First-principles data

1. YV2B6 [P6/mmm]: r2SCAN volume 9.3 Å³ per atom
2. 14H-silicon carbide: r2SCAN volume at 300 K 10.42 Å³/atom, density at 300 K 3.19 g/cm³, static bulk modulus 228 GPa; vs measured: volume = 10.35 Å³/atom (diffraction); SiC (phase not stated): density = 3.16 g/cm³; SiC (β (cubic), F-43m): bulk modulus = 224 GPa
3. P21 HfZrO4(102) [ferroelectric hafnia (210)] on R-3 CaPdF6(01-12): r2SCAN+rVV10 work of separation 1.08 J/m², shortest distance across 2.13 Å, interface dipole -0.74 eV
4. Mg2GeO4 [I4/mmm], at 16 GPa: vdW-DF-cx volume 9.8 Å³ per atom; vs measured: Mg2GeO4 (Fd-3m) at ambient pressure: volume = 10.01 Å³/atom (diffraction)